DFT results

| crystal | symmetry | functional | remark | result | measured |
|---|---|---|---|---|---|
| RbZn$_2$BO$_3$Br$_2$ | #155 | r2SCAN | signs depend on the cell's orientation | piezoelectric strain coefficient (d11) 2.5 pC/N; piezoelectric strain coefficient (d14) -3.7 pC/N | - |
| BiSb$_2$As | #160 | HSE06 | - | calculated band gap 0.00 eV | - |
| Sc3Pd2Au3 | P-62m | r2SCAN | - | permittivity at 633 nm (ε1) -1.7; permittivity at 633 nm (ε2) 14 | - |
| TiCsP$_2$S$_8$ | #9 | r2SCAN+rVV10 | - | volume 26.8 Å³/atom | volume 26.80 Å³/atom (220 K, diffraction) |
| La2AgAuSn2 | P3m1 | r2SCAN | - | elastic constant (C11) 138 GPa; elastic constant (C12) 62.2 GPa; elastic constant (C13) 50.3 GPa; elastic constant (C33) 72.5 GPa; elastic constant (C44) 46.6 GPa; elastic constant (C14) 0.6 GPa | - |
| LaAg2Zn4 | I4/mmm | r2SCAN | - | energy of formation -0.25 eV/atom | - |
| PbSnGe$_3$Si | #9 | rSCAN | doubtful: it includes the strain energy of another functional's geometry | energy of formation 0.16 eV/atom | - |
| Ag$_4$Mg$_8$Sr | #139 | r2SCAN | - | colour CIELAB (L*) 90; colour CIELAB (a*) 1; colour CIELAB (b*) 6; colour CIELAB (C*) 6 | - |